{"compound": "Mg3SnSe4", "space_group": "Cmmm", "method": "PET-OMAD-S (machine-learned potential)", "lowest q = 0 optical phonon frequency ν_opt (minus sign if imaginary) [1/cm]": 58.36, "mean linear thermal expansivity at 300 K [10⁻⁶/K]": 18.72, "Grüneisen coefficient at a temperature of 300 K": 1.856, "constant-pressure heat capacity at 300 K [J/(mol K)]": 197.28, "third-law entropy at 298.15 K [J/(mol K)]": 300.96}
{"compound": "BeSnPAs", "space_group": "I212121", "method": "PET-OMAD-S (machine-learned potential)", "lowest q = 0 optical phonon frequency ν_opt (minus sign if imaginary) [1/cm]": 85.22, "mean linear thermal expansivity at 300 K [10⁻⁶/K]": 4.562, "Grüneisen coefficient at a temperature of 300 K": 0.549, "constant-pressure heat capacity at 300 K [J/(mol K)]": 84.72, "third-law entropy at 298.15 K [J/(mol K)]": 107.32}
{"compound": "InAl4As3P2", "space_group": "Imm2", "method": "PET-OMAD-S (machine-learned potential)", "lowest q = 0 optical phonon frequency ν_opt (minus sign if imaginary) [1/cm]": 50.09, "mean linear thermal expansivity at 300 K [10⁻⁶/K]": 2.635, "Grüneisen coefficient at a temperature of 300 K": 0.348, "constant-pressure heat capacity at 300 K [J/(mol K)]": 219.9, "third-law entropy at 298.15 K [J/(mol K)]": 286.8}
{"compound": "IrPdSi", "space_group": "F-43m", "method": "PBEsol", "lowest q = 0 optical phonon frequency ν_opt (minus sign if imaginary) [1/cm]": 210.6, "mean linear thermal expansivity at 300 K [10⁻⁶/K]": 6.804, "Grüneisen coefficient at a temperature of 300 K": 1.865, "constant-pressure heat capacity at 300 K [J/(mol K)]": 68.52, "third-law entropy at 298.15 K [J/(mol K)]": 85.02}
{"compound": "V-Pd-Cu compound VPd2Cu", "space_group": "#123", "method": "r²SCAN", "lowest q = 0 optical phonon frequency ν_opt (minus sign if imaginary) [1/cm]": 105.0, "mean linear thermal expansivity at 300 K [10⁻⁶/K]": 11.44, "Grüneisen coefficient at a temperature of 300 K": 2.221, "constant-pressure heat capacity at 300 K [J/(mol K)]": 98.92, "third-law entropy at 298.15 K [J/(mol K)]": 134.60}
{"compound": "Ba2HfTaO6", "space_group": "Fm-3m", "method": "PET-OMAD-S (machine-learned potential)", "lowest q = 0 optical phonon frequency ν_opt (minus sign if imaginary) [1/cm]": 107.7, "mean linear thermal expansivity at 300 K [10⁻⁶/K]": 8.189, "Grüneisen coefficient at a temperature of 300 K": 1.790, "constant-pressure heat capacity at 300 K [J/(mol K)]": 210.0, "third-law entropy at 298.15 K [J/(mol K)]": 243.9}
{"compound": "Al5P2As2Sb", "space_group": "#44", "method": "PBEsol", "lowest q = 0 optical phonon frequency ν_opt (minus sign if imaginary) [1/cm]": 57.67, "mean linear thermal expansivity at 300 K [10⁻⁶/K]": 2.744, "Grüneisen coefficient at a temperature of 300 K": 0.383, "constant-pressure heat capacity at 300 K [J/(mol K)]": 217.4, "third-law entropy at 298.15 K [J/(mol K)]": 271.4}
{"compound": "pyrite-type GeN2", "space_group": "Pa-3", "method": "PET-OMAD-S (machine-learned potential)", "lowest q = 0 optical phonon frequency ν_opt (minus sign if imaginary) [1/cm]": 218.2, "mean linear thermal expansivity at 300 K [10⁻⁶/K]": 4.884, "Grüneisen coefficient at a temperature of 300 K": 1.196, "constant-pressure heat capacity at 300 K [J/(mol K)]": 45.45, "third-law entropy at 298.15 K [J/(mol K)]": 33.27}
{"compound": "NbCoCuAl", "space_group": "F-43m", "method": "PBEsol", "lowest q = 0 optical phonon frequency ν_opt (minus sign if imaginary) [1/cm]": 142.0, "mean linear thermal expansivity at 300 K [10⁻⁶/K]": 9.655, "Grüneisen coefficient at a temperature of 300 K": 1.937, "constant-pressure heat capacity at 300 K [J/(mol K)]": 93.28, "third-law entropy at 298.15 K [J/(mol K)]": 121.72}
{"compound": "VWNbRu", "space_group": "F-43m", "method": "PBEsol", "lowest q = 0 optical phonon frequency ν_opt (minus sign if imaginary) [1/cm]": 166.8, "mean linear thermal expansivity at 300 K [10⁻⁶/K]": 6.196, "Grüneisen coefficient at a temperature of 300 K": 1.827, "constant-pressure heat capacity at 300 K [J/(mol K)]": 95.68, "third-law entropy at 298.15 K [J/(mol K)]": 120.24}
{"compound": "hafnium titanium oxide HfTi2O", "space_group": "#65", "method": "PBEsol", "lowest q = 0 optical phonon frequency ν_opt (minus sign if imaginary) [1/cm]": 156.8, "mean linear thermal expansivity at 300 K [10⁻⁶/K]": 7.468, "Grüneisen coefficient at a temperature of 300 K": 1.426, "constant-pressure heat capacity at 300 K [J/(mol K)]": 87.40, "third-law entropy at 298.15 K [J/(mol K)]": 96.88}
{"compound": "Ca-Ir compound Ca2Ir", "space_group": "#225", "method": "r²SCAN", "lowest q = 0 optical phonon frequency ν_opt (minus sign if imaginary) [1/cm]": 145.0, "mean linear thermal expansivity at 300 K [10⁻⁶/K]": 12.66, "Grüneisen coefficient at a temperature of 300 K": 1.281, "constant-pressure heat capacity at 300 K [J/(mol K)]": 74.52, "third-law entropy at 298.15 K [J/(mol K)]": 119.73}
{"compound": "ordered Ta0.5Nb0.5", "space_group": "#65", "method": "PBEsol", "lowest q = 0 optical phonon frequency ν_opt (minus sign if imaginary) [1/cm]": 116.8, "mean linear thermal expansivity at 300 K [10⁻⁶/K]": 6.932, "Grüneisen coefficient at a temperature of 300 K": 1.725, "constant-pressure heat capacity at 300 K [J/(mol K)]": 25.23, "third-law entropy at 298.15 K [J/(mol K)]": 38.19}
{"compound": "NbMo", "space_group": "Cmmm", "method": "r²SCAN", "lowest q = 0 optical phonon frequency ν_opt (minus sign if imaginary) [1/cm]": 197.5, "mean linear thermal expansivity at 300 K [10⁻⁶/K]": 5.790, "Grüneisen coefficient at a temperature of 300 K": 1.653, "constant-pressure heat capacity at 300 K [J/(mol K)]": 47.76, "third-law entropy at 298.15 K [J/(mol K)]": 59.08}
{"compound": "scandium indium yttrium nitride Sc2InYN4", "space_group": "#65", "method": "PBEsol", "lowest q = 0 optical phonon frequency ν_opt (minus sign if imaginary) [1/cm]": 119.6, "mean linear thermal expansivity at 300 K [10⁻⁶/K]": 10.13, "Grüneisen coefficient at a temperature of 300 K": 2.144, "constant-pressure heat capacity at 300 K [J/(mol K)]": 164.32, "third-law entropy at 298.15 K [J/(mol K)]": 162.32}
{"compound": "half-Heusler LuNiBi", "space_group": "F-43m", "method": "PBEsol", "lowest q = 0 optical phonon frequency ν_opt (minus sign if imaginary) [1/cm]": 133.1, "mean linear thermal expansivity at 300 K [10⁻⁶/K]": 11.25, "Grüneisen coefficient at a temperature of 300 K": 1.672, "constant-pressure heat capacity at 300 K [J/(mol K)]": 73.50, "third-law entropy at 298.15 K [J/(mol K)]": 117.84}
{"compound": "Mg-Sc-Pt-Ag compound MgScPtAg", "space_group": "#216", "method": "PBEsol", "lowest q = 0 optical phonon frequency ν_opt (minus sign if imaginary) [1/cm]": 83.41, "mean linear thermal expansivity at 300 K [10⁻⁶/K]": 14.12, "Grüneisen coefficient at a temperature of 300 K": 2.070, "constant-pressure heat capacity at 300 K [J/(mol K)]": 98.36, "third-law entropy at 298.15 K [J/(mol K)]": 151.12}
{"compound": "disilicon dinitride oxide (Si2N2O)", "space_group": "#36", "method": "PET-OMAD-S (machine-learned potential)", "lowest q = 0 optical phonon frequency ν_opt (minus sign if imaginary) [1/cm]": 178.0, "mean linear thermal expansivity at 300 K [10⁻⁶/K]": 1.425, "Grüneisen coefficient at a temperature of 300 K": 0.268, "constant-pressure heat capacity at 300 K [J/(mol K)]": 70.30, "third-law entropy at 298.15 K [J/(mol K)]": 55.05, "observed": "linear thermal expansion coefficient = 4.3 10⁻⁶/K (ceramic, 298 to 1273 K), standard entropy = 45.35 J/(mol K) (sinoite, 298.15 K)"}
{"compound": "yttrium nickel silicide YNi2Si2", "space_group": "#139", "method": "PBEsol", "lowest q = 0 optical phonon frequency ν_opt (minus sign if imaginary) [1/cm]": 139.0, "mean linear thermal expansivity at 300 K [10⁻⁶/K]": 9.653, "Grüneisen coefficient at a temperature of 300 K": 1.670, "constant-pressure heat capacity at 300 K [J/(mol K)]": 114.40, "third-law entropy at 298.15 K [J/(mol K)]": 133.05}
{"compound": "Nb-W compound NbW3", "space_group": "#123", "method": "PBEsol", "lowest q = 0 optical phonon frequency ν_opt (minus sign if imaginary) [1/cm]": 151.1, "mean linear thermal expansivity at 300 K [10⁻⁶/K]": 4.527, "Grüneisen coefficient at a temperature of 300 K": 1.601, "constant-pressure heat capacity at 300 K [J/(mol K)]": 95.64, "third-law entropy at 298.15 K [J/(mol K)]": 126.60}
{"compound": "BiSbTe3", "space_group": "#11", "method": "PBEsol", "lowest q = 0 optical phonon frequency ν_opt (minus sign if imaginary) [1/cm]": 26.96, "mean linear thermal expansivity at 300 K [10⁻⁶/K]": 12.25, "Grüneisen coefficient at a temperature of 300 K": 0.708, "constant-pressure heat capacity at 300 K [J/(mol K)]": 123.75, "third-law entropy at 298.15 K [J/(mol K)]": 256.90}
{"compound": "scandium aluminate (ScAlO3)", "space_group": "#161", "method": "PBEsol", "lowest q = 0 optical phonon frequency ν_opt (minus sign if imaginary) [1/cm]": 237.2, "average high-frequency dielectric constant": 4.242, "mean linear thermal expansivity at 300 K [10⁻⁶/K]": 5.603, "Grüneisen coefficient at a temperature of 300 K": 1.014, "constant-pressure heat capacity at 300 K [J/(mol K)]": 89.15, "third-law entropy at 298.15 K [J/(mol K)]": 68.75, "observed": "ScAlO3 (Pnma): linear thermal expansion coefficient = 9 10⁻⁶/K (283 to 1373 K, high-temperature X-ray powder diffraction)"}
{"compound": "lutetium copper oxide LuCuO2", "space_group": "#166", "method": "PBEsol", "lowest q = 0 optical phonon frequency ν_opt (minus sign if imaginary) [1/cm]": 107.2, "average high-frequency dielectric constant": 5.204, "mean linear thermal expansivity at 300 K [10⁻⁶/K]": 0.980, "Grüneisen coefficient at a temperature of 300 K": 0.160, "constant-pressure heat capacity at 300 K [J/(mol K)]": 81.52, "third-law entropy at 298.15 K [J/(mol K)]": 105.80}
{"compound": "VSe", "space_group": "P-6m2", "method": "PBEsol", "lowest q = 0 optical phonon frequency ν_opt (minus sign if imaginary) [1/cm]": 303.6, "mean linear thermal expansivity at 300 K [10⁻⁶/K]": 9.489, "linear thermal expansivity normal to the c-axis at 300 K [10⁻⁶/K]": 8.714, "linear thermal expansivity along c at 300 K [10⁻⁶/K]": 11.04, "Grüneisen coefficient at a temperature of 300 K": 1.656, "constant-pressure heat capacity at 300 K [J/(mol K)]": 47.02}
{"compound": "GeSi4", "space_group": "C2/m", "method": "PET-OMAD-S (machine-learned potential)", "lowest q = 0 optical phonon frequency ν_opt (minus sign if imaginary) [1/cm]": 87.55, "mean linear thermal expansivity at 300 K [10⁻⁶/K]": 2.061, "Grüneisen coefficient at a temperature of 300 K": 0.308, "constant-pressure heat capacity at 300 K [J/(mol K)]": 103.50, "third-law entropy at 298.15 K [J/(mol K)]": 114.40}
{"compound": "copper arsenide Cu2As", "space_group": "#225", "method": "r²SCAN", "lowest q = 0 optical phonon frequency ν_opt (minus sign if imaginary) [1/cm]": 131.9, "constant-pressure heat capacity at 300 K [J/(mol K)]": 74.85, "third-law entropy at 298.15 K [J/(mol K)]": 118.35}
{"compound": "InPSSe3", "space_group": "#1", "method": "PBEsol", "lowest q = 0 optical phonon frequency ν_opt (minus sign if imaginary) [1/cm]": 49.95, "average high-frequency dielectric constant": 7.591, "mean linear thermal expansivity at 300 K [10⁻⁶/K]": 15.78, "Grüneisen coefficient at a temperature of 300 K": 0.664, "constant-pressure heat capacity at 300 K [J/(mol K)]": 137.70, "third-law entropy at 298.15 K [J/(mol K)]": 219.54}
{"compound": "NbW", "space_group": "Cmme", "method": "PET-OMAD-S (machine-learned potential)", "lowest q = 0 optical phonon frequency ν_opt (minus sign if imaginary) [1/cm]": 91.04, "mean linear thermal expansivity at 300 K [10⁻⁶/K]": 5.736, "Grüneisen coefficient at a temperature of 300 K": 1.518, "constant-pressure heat capacity at 300 K [J/(mol K)]": 47.84, "third-law entropy at 298.15 K [J/(mol K)]": 67.22}
{"compound": "scandium nickel silicide ScNi2Si2", "space_group": "#139", "method": "PBEsol", "lowest q = 0 optical phonon frequency ν_opt (minus sign if imaginary) [1/cm]": 172.8, "mean linear thermal expansivity at 300 K [10⁻⁶/K]": 9.897, "Grüneisen coefficient at a temperature of 300 K": 1.690, "constant-pressure heat capacity at 300 K [J/(mol K)]": 112.50, "third-law entropy at 298.15 K [J/(mol K)]": 123.65}
{"compound": "platinum nickel silicide PtNiSi4", "space_group": "#166", "method": "PBEsol", "lowest q = 0 optical phonon frequency ν_opt (minus sign if imaginary) [1/cm]": 75.35, "mean linear thermal expansivity at 300 K [10⁻⁶/K]": 8.391, "Grüneisen coefficient at a temperature of 300 K": 1.594, "constant-pressure heat capacity at 300 K [J/(mol K)]": 134.64, "third-law entropy at 298.15 K [J/(mol K)]": 157.44}
{"compound": "MgCdSSe", "space_group": "#25", "method": "PET-OMAD-S (machine-learned potential)", "lowest q = 0 optical phonon frequency ν_opt (minus sign if imaginary) [1/cm]": 59.47, "mean linear thermal expansivity at 300 K [10⁻⁶/K]": 4.313, "Grüneisen coefficient at a temperature of 300 K": 0.451, "constant-pressure heat capacity at 300 K [J/(mol K)]": 92.60, "third-law entropy at 298.15 K [J/(mol K)]": 141.04}
{"compound": "zirconium palladium silicide ZrPdSi", "space_group": "#62", "method": "PBEsol", "lowest q = 0 optical phonon frequency ν_opt (minus sign if imaginary) [1/cm]": 110.0, "mean linear thermal expansivity at 300 K [10⁻⁶/K]": 7.866, "Grüneisen coefficient at a temperature of 300 K": 1.795, "constant-pressure heat capacity at 300 K [J/(mol K)]": 68.40, "third-law entropy at 298.15 K [J/(mol K)]": 82.26}